Computed values

fluorite-type platinum dialuminide, +2.4% biaxial strain in the (110) plane | DFT-PBE | density of states within about 0.2 eV of the Fermi energy: 0.404 states/eV per atom | average Fermi velocity: 9.636 10⁵ m/s | energy relative to the unstrained structure: 9.146 meV atom⁻¹ | average in-plane stress (σ_xx + σ_yy)/2 (tensile > 0): 2.913 GPa
Heusler ZrCu2Al (Fm-3m) | r2SCAN+rVV10 | density of states within about 0.2 eV of the Fermi energy: 0.295 states/eV per atom | average Fermi velocity: 7.600 10⁵ m/s
Li (Fm-3m) | DFT-PBE | density of states within about 0.2 eV of the Fermi energy: 0.496 states/eV per atom | average Fermi velocity: 7.970 10⁵ m/s | isotropically averaged Drude plasma energy: 6.650 eV | direction-averaged ρλ: 9.381 10⁻¹⁶ Ω m²; vs expt.: Li (Im-3m): plasma energy = 6.4 eV (by fitting optical data)
1T-lithium titanium disulfide | WC | density of states within about 0.2 eV of the Fermi energy: 0.494 states/eV per atom | average Fermi velocity: 3.848 10⁵ m/s
trigonal SnSi₇ (P3m1, No. 156), on the lattice of GeSi7 | DFT (LDA) | density of states within about 0.2 eV of the Fermi energy: 0.107 states/eV per atom
cubic MoSi (001) surface (P2₁3, No. 198), 4.8 Å film | DFT (LDA) | density of states within about 0.2 eV of the Fermi energy: 0.683 states/eV per atom
trigonal silver(I) oxide (P3̄m1, No. 164), on the lattice of Ti2O | DFT-PBEsol | density of states within about 0.2 eV of the Fermi energy: 0.518 states/eV per atom | average Fermi velocity: 4.747 10⁵ m/s | isotropically averaged Drude plasma energy: 5.593 eV | intraband plasma energy for polarisation parallel to the basal plane: 5.542 eV | c-axis unscreened plasma energy: 5.696 eV | direction-averaged ρλ: 8.923 10⁻¹⁶ Ω m²
cubic AgLa (Pm3̄m, No. 221) | PBE+SOC | density of states within about 0.2 eV of the Fermi energy: 1.067 states/eV per atom | average Fermi velocity: 4.618 10⁵ m/s
Au (Fm-3m), +2% biaxial strain in the (001) plane | DFT-r2SCAN | density of states within about 0.2 eV of the Fermi energy: 0.269 states/eV per atom | average Fermi velocity: 14.33 10⁵ m/s | isotropically averaged Drude plasma energy: 9.112 eV | intraband plasma energy for polarisation parallel to the basal plane: 9.121 eV | c-axis unscreened plasma energy: 9.092 eV | direction-averaged ρλ: 8.564 10⁻¹⁶ Ω m²; vs expt.: unstrained Au (Fm-3m): plasma energy = 8.83 eV (optical constants), plasma energy = 8.7 eV, plasma energy = 8.9 eV (Drude fit with constant interband permittivity)
rock-salt NbC (Fm-3m), -1.2% uniaxial strain along [110] | DFT-PBE | density of states within about 0.2 eV of the Fermi energy: 0.360 states/eV per atom | average Fermi velocity: 8.080 10⁵ m/s | isotropically averaged Drude plasma energy: 7.571 eV | direction-averaged ρλ: 7.068 10⁻¹⁶ Ω m²
breithauptite (nickel antimonide), -2% biaxial strain in the (0001) plane | DFT-r2SCAN | density of states within about 0.2 eV of the Fermi energy: 0.399 states/eV per atom | average Fermi velocity: 7.156 10⁵ m/s | energy relative to the unstrained structure: 10.29 meV atom⁻¹ | average in-plane stress (σ_xx + σ_yy)/2 (tensile > 0): -4.966 GPa
L12 Ni3Ge (Pm-3m), at 8 GPa | DFT-PBE (remark: doubtful) | density of states within about 0.2 eV of the Fermi energy: 0.460 states/eV per atom